PET-OMat-S (machine-learned potential) run on Cr1 Li1 S2 (C2/m), at 1.5 gigapascals finished: cell volume per atom = 15 Å^3/atom; vs lab value: Cr1 Li1 S2 (P-3m1) at ambient pressure: volume = 15.57 Å³/atom (diffraction)